[r²SCAN+D3(BJ)] RuBi4I2 (I4/m): formation energy = -0.32 eV/atom
[r2SCAN] Ta3V8Sn (P3m1): formation energy = -0.07 eV/atom
[r2SCAN] 4H-silicon carbide (P6_3mc): formation energy = -0.30 eV/atom [experimental value: formation enthalpy = -66.6 kJ/mol (4H)]
[r²SCAN+rVV10] HfCo5 (Cmmm) (remark: doubtful: it includes the strain energy of another functional's geometry): formation energy = -0.08 eV/atom
[r2SCAN] NdMo2O7 (P4_2/mnm): formation energy = -2.55 eV/atom
[SevenNet-0 (machine-learned potential)] CaB2Te4 (Cccm): formation energy = -0.31 eV/atom
[PBEsol] MoRhCo6 (P4/mmm): formation energy = 0.04 eV/atom
[PBEsol] Hf3Cu4SiGe (P-6): formation energy = -0.51 eV/atom
[r2SCAN] LiV3O8 (lithium trivanadate) (P2_1/m): formation energy = -2.50 eV/atom
[LDA] CrRu2 (P63/mmc) (remark: doubtful: it includes the strain energy of another functional's geometry): formation energy = 0.07 eV/atom
[LDA] HfZr3O8 (I-42m) (remark: doubtful: it includes the strain energy of another functional's geometry): formation energy = -3.89 eV/atom
[r2SCAN] Sr2YbNbO6 (P21/c): formation energy = -3.29 eV/atom
[r2SCAN] Ba2N6IBr (Pm): formation energy = -0.93 eV/atom
[optB88-vdW] chalcostibite CuSbS2 (Pnma): formation energy = -0.31 eV/atom [experimental value: formation enthalpy = -0.3288 eV/atom (powder, 298 K, EMF with a Cu+ solid electrolyte)]
[r²SCAN+rVV10] NaTlMgBr6 (P-31c): formation energy = -1.21 eV/atom
[PET-OMAD-S (machine-learned potential)] PtSe (P4_2/mmc): formation energy = -0.27 eV/atom
[r2SCAN] Mo2Mn4Ga3C3 (Cmcm): formation energy = -0.14 eV/atom
[SevenNet-0 (machine-learned potential)] SrIrCoSi2 (I-4m2): formation energy = -0.70 eV/atom
[PET-OMAD-S (machine-learned potential)] BeMgSn2As4 (I-42m): formation energy = -0.20 eV/atom
[r2SCAN] Ba2AuIn7 (P4mm): formation energy = -0.56 eV/atom
[PBEsol] Cu2ScAlO4 (R-3m), (2,2) superlattice: formation energy = -2.23 eV/atom
[r²SCAN+rVV10] Ca6Au2NS (P2_1/c): formation energy = -1.03 eV/atom
[r2SCAN] BaMg3Sn3 (P2_1/m): formation energy = -0.37 eV/atom
[r²SCAN+rVV10] Sr2In2S5 (P-3m1): formation energy = -1.47 eV/atom